With r2SCAN, we obtain for tetragonal Sc2TaGe2 [P4/mbm] a formation energy relative to the convex hull of 101 meV per atom, a cohesive energy of the solid of 5.43 eV/atom, a DOS at EF of 0.35 per eV per atom, a Sommerfeld parameter γ from the bare DOS at EF of 4.05 mJ/(mol K²), a mass density of 7.43 g/cc and an energy of formation including the spin-orbit interaction of -0.675 eV/atom.

Calculations on trigonal LiSmPd2P2 [P-3m1] (uniaxially strained by -2.4% along [1-100]) with PBEsol+DMFT yield a Sommerfeld coefficient γ of 6.390 mJ/(mol K²).

With r²SCAN, harmonic, at constant volume, we obtain for Zr3NiAl2N [Fd-3m] a r2SCAN harmonic phonon heat capacity at 298 K of 151.2 J/(mol K).

With r2SCAN, we obtain for epsilon-Fe2N [P-31m] a vibrational entropy S_vib at T = 50 K of 3.3 J/(mol K), a vibrational entropy S_vib at T = 100 K of 16.5 J/(mol K), a vibrational entropy S_vib at T = 200 K of 45.0 J/(mol K), a vibrational entropy S_vib at T = 298 K of 68.1 J/(mol K), a vibrational entropy S_vib at T = 600 K of 115.2 J/(mol K) and a vibrational entropy S_vib at T = 1000 K of 152.4 J/(mol K). As measured, Fe2N (phase not stated) has a standard entropy of 24.2 cal/(mol K) (298 K).

With PBEsol+DMFT, we obtain for hexagonal MgTi2B6 [P6/mmm] a Sommerfeld coefficient γ of 4.518 mJ/(mol K²).

With r2SCAN, we obtain for monoclinic Yb2Cd(BO3)2 [C2/m] a formation energy relative to the convex hull of 240 meV per atom, a cohesive energy of the solid of 5.77 eV/atom, a DOS at EF of 0.38 per eV per atom, a Sommerfeld parameter γ from the bare DOS at EF of 9.9 mJ/(mol K²), a mass density of 7.59 g/cc and an energy of formation including the spin-orbit interaction of -2.611 eV/atom.

Calculations on B35 CoSn with r2SCAN yield a vibrational entropy S_vib at T = 50 K of 6.2 J/(mol K), a vibrational entropy S_vib at T = 100 K of 22.6 J/(mol K), a vibrational entropy S_vib at T = 200 K of 49.8 J/(mol K), a vibrational entropy S_vib at T = 298 K of 68.2 J/(mol K), a vibrational entropy S_vib at T = 600 K of 102.0 J/(mol K) and a vibrational entropy S_vib at T = 1000 K of 127.2 J/(mol K). In the lab, it shows a standard entropy of 71.6 J/(mol K) (298 K).

Calculations on DyGaO3 [Pnma] with r2SCAN yield a vibrational entropy S_vib at T = 50 K of 6.5 J/(mol K), a vibrational entropy S_vib at T = 100 K of 24.0 J/(mol K), a vibrational entropy S_vib at T = 200 K of 64.0 J/(mol K), a vibrational entropy S_vib at T = 298 K of 99.5 J/(mol K), a vibrational entropy S_vib at T = 600 K of 175.5 J/(mol K) and a vibrational entropy S_vib at T = 1000 K of 236.5 J/(mol K).

Calculations on CaAg2In2 [C2/m] with r2SCAN yield a formation energy relative to the convex hull of 71 meV per atom, a cohesive energy of the solid of 2.81 eV/atom, a DOS at EF of 0.44 per eV per atom, a Sommerfeld parameter γ from the bare DOS at EF of 5.15 mJ/(mol K²) and a mass density of 6.62 g/cc.

With r²SCAN, harmonic, we obtain for tetragonal NdPaO4 [I41/amd] an edge wavenumber ratio ν_high/ν_low for the first gap in the r2SCAN lattice vibration spectrum (1 in the absence of a gap) of 1.02, a r2SCAN ZPE of 58.7 meV per atom and a harmonic vibrational entropy at 298 K from r2SCAN of 128.4 J/(mol K).

Calculations on orthorhombic HfNbW2Si2 [Amm2] with PBEsol+DMFT yield a Sommerfeld coefficient γ of 5.676 mJ/(mol K²).

With PBEsol+DMFT, we obtain for Sc3PdGa2 [P4/mmm] a Sommerfeld coefficient γ of 5.916 mJ/(mol K²).

With r2SCAN, we obtain for tetragonal SrPd3B [I4mm] a formation energy relative to the convex hull of 91 meV per atom, a cohesive energy of the solid of 4.54 eV/atom, a DOS at EF of 0.35 per eV per atom, a Sommerfeld parameter γ from the bare DOS at EF of 4.10 mJ/(mol K²) and a mass density of 8.38 g/cc.

With a learned potential, harmonic, on a structure that the potential relaxed and DFT didn't, we obtain for BaPd2P4 [I4/mmm] (element: Ba) an edge ratio ν_high/ν_low of the lowest-lying vibrational band gap predicted by an ML potential (1 for a gapless spectrum) of 1.05, a zero-point vibrational energy (ZPVE) from a machine-learning interatomic potential of 40.7 meV per atom, a harmonic lattice entropy at 298 K from ML force field phonons of 215.6 J/(mol K), a Ba phonon band center (MLIP) of 81 cm⁻¹ and a 1D u_rms (Ba, 298 K, ML potential) of 0.110 angstrom.

Calculations on orthorhombic Ba6PSe4 [Cmcm] with r²SCAN+rVV10 yield a formation energy relative to the convex hull of 50 meV per atom, a cohesive energy of the solid of 4.50 eV/atom, a DOS at EF of 0.21 per eV per atom, a Sommerfeld parameter γ from the bare DOS at EF of 5.5 mJ/(mol K²) and a mass density of 4.74 g/cc.

Calculations on orthorhombic Ti2NiSi2 [Immm] with r²SCAN, harmonic yield an edge wavenumber ratio ν_high/ν_low for the first gap in the r2SCAN lattice vibration spectrum (1 in the absence of a gap) of 1.04, a r2SCAN ZPE of 50.5 meV per atom, a harmonic vibrational entropy at 298 K from r2SCAN of 111.5 J/(mol K) and a volumetric heat capacity at 298 K in the harmonic approximation (r2SCAN) of 2.571 MJ/(m³·K).

Calculations on monoclinic Y3Au4Al2 [C2/m] with r2SCAN yield a formation energy relative to the convex hull of 10 meV per atom, a cohesive energy of the solid of 4.58 eV/atom, a DOS at EF of 0.46 per eV per atom, a Sommerfeld parameter γ from the bare DOS at EF of 9.72 mJ/(mol K²), a mass density of 9.67 g/cc and an energy of formation including the spin-orbit interaction of -0.924 eV/atom.

With r2SCAN, we obtain for monoclinic Sc4Ag2In5 [P2/m] a formation energy relative to the convex hull of 45 meV per atom, a cohesive energy of the solid of 3.49 eV/atom, a DOS at EF of 0.70 per eV per atom, a Sommerfeld parameter γ from the bare DOS at EF of 18.1 mJ/(mol K²) and a mass density of 6.69 g/cc.

Calculations on orthorhombic VPd4Au [Pmmm] with r2SCAN yield a formation energy relative to the convex hull of 15 meV per atom, a cohesive energy of the solid of 4.29 eV/atom, a DOS at EF of 0.59 per eV per atom, a Sommerfeld parameter γ from the bare DOS at EF of 8.40 mJ/(mol K²), a mass density of 12.36 g/cc and an energy of formation including the spin-orbit interaction of -0.216 eV/atom.

With r2SCAN, we obtain for tetragonal Ni4Pt [I4/m] a vibrational entropy S_vib at T = 50 K of 9.5 J/(mol K), a vibrational entropy S_vib at T = 100 K of 42.5 J/(mol K), a vibrational entropy S_vib at T = 200 K of 106.0 J/(mol K), a vibrational entropy S_vib at T = 298 K of 150.5 J/(mol K), a vibrational entropy S_vib at T = 600 K of 234.5 J/(mol K) and a vibrational entropy S_vib at T = 1000 K of 297.5 J/(mol K).

Calculations on monoclinic Rh2ZrTe3 [P21/m] with r²SCAN+rVV10 yield a formation energy relative to the convex hull of 115 meV per atom, a cohesive energy of the solid of 4.80 eV/atom, a DOS at EF of 0.68 per eV per atom, a Sommerfeld parameter γ from the bare DOS at EF of 9.66 mJ/(mol K²), a mass density of 7.63 g/cc and an energy of formation including the spin-orbit interaction of -0.604 eV/atom.

With r2SCAN, we obtain for CaYCuAg [F-43m] a formation energy relative to the convex hull of 100 meV per atom, a cohesive energy of the solid of 3.42 eV/atom, a DOS at EF of 0.76 per eV per atom, a Sommerfeld parameter γ from the bare DOS at EF of 7.16 mJ/(mol K²) and a mass density of 5.51 g/cc.

With r2SCAN, we obtain for rhombohedral SrCu2Zn [R-3m] a formation energy relative to the convex hull of 0.0 meV per atom, a cohesive energy of the solid of 2.92 eV/atom, a DOS at EF of 0.43 per eV per atom, a Sommerfeld parameter γ from the bare DOS at EF of 4.08 mJ/(mol K²) and a mass density of 5.65 g/cc.

Calculations on Cu5Zn3 [P4/mmm] with r2SCAN yield a formation energy relative to the convex hull of 15 meV per atom, a cohesive energy of the solid of 3.06 eV/atom, a DOS at EF of 0.25 per eV per atom, a Sommerfeld parameter γ from the bare DOS at EF of 4.64 mJ/(mol K²) and a mass density of 8.75 g/cc.

With first-order quasi-harmonic phonons in HSE06 (with r²SCAN's k-mesh correction), we obtain for hexagonal TaSi2 a HSE06 direction-averaged linear CTE at 300 K of 6.7 ×10⁻⁶ K⁻¹, a linear expansion coefficient α averaged over 300–1000 K with the HSE06 hybrid functional of 7.4 ×10⁻⁶ K⁻¹, a Grüneisen γ (300 K, HSE06) of 1.57, an isochoric temperature derivative of pressure at 300 K from the HSE06 hybrid functional of 3.95 MPa/K, a Reuss bulk modulus BR at 300 K (HSE06) of 193.5 GPa and a specific heat at constant pressure at 300 K calculated with HSE06 of 66.0 J/(mol K). As measured, it has a linear thermal expansion coefficient of 8.8 10⁻⁶/K (298 K), a bulk modulus of 192.5 GPa (295 K, resonant ultrasound spectroscopy) and a heat capacity of 65.34 J/(mol K) (298.15 K).

Calculations on cubic Y3Co8 [Im-3m] with r2SCAN yield a formation energy relative to the convex hull of 0.0 meV per atom, a cohesive energy of the solid of 4.70 eV/atom, a DOS at EF of 0.51 per eV per atom, a Sommerfeld parameter γ from the bare DOS at EF of 13.2 mJ/(mol K²) and a mass density of 7.26 g/cc.

Calculations on BaMg4Pd [Pmma] with r2SCAN yield a formation energy relative to the convex hull of 4 meV per atom, a cohesive energy of the solid of 2.47 eV/atom, a DOS at EF of 0.55 per eV per atom, a Sommerfeld parameter γ from the bare DOS at EF of 7.80 mJ/(mol K²) and a mass density of 3.56 g/cc.

Calculations on orthorhombic Y2MgNi2 [Cmmm] with r2SCAN yield a formation energy relative to the convex hull of 0.0 meV per atom, a cohesive energy of the solid of 4.19 eV/atom, a DOS at EF of 0.69 per eV per atom, a Sommerfeld parameter γ from the bare DOS at EF of 8.20 mJ/(mol K²) and a mass density of 5.09 g/cc.

With r2SCAN, we obtain for hexagonal ScAlSi [P-62m] a formation energy relative to the convex hull of 54 meV per atom, a cohesive energy of the solid of 4.66 eV/atom, a DOS at EF of 0.38 per eV per atom, a Sommerfeld parameter γ from the bare DOS at EF of 2.70 mJ/(mol K²) and a mass density of 3.25 g/cc.

Calculations on the (11-20) surface of LaFeSi2 [R-3m] (5.9 Å film) with PBEsol+DMFT yield a Sommerfeld coefficient γ of 17.948 mJ/(mol K²).

Calculations on hexagonal K3Bi [P63/mmc] with r²SCAN+rVV10, quasi-harmonic to first order, at constant pressure, with the electrons' part, if any yield a r2SCAN-calculated heat capacity Cp at 300 K of 100.8 J/(mol K).

Calculations on monoclinic MgH2Se2O8 [P21/c] with r2SCAN yield a vibrational entropy S_vib at T = 50 K of 21 J/(mol K), a vibrational entropy S_vib at T = 100 K of 65 J/(mol K), a vibrational entropy S_vib at T = 200 K of 153 J/(mol K), a vibrational entropy S_vib at T = 298 K of 228 J/(mol K), a vibrational entropy S_vib at T = 600 K of 395 J/(mol K) and a vibrational entropy S_vib at T = 1000 K of 541 J/(mol K).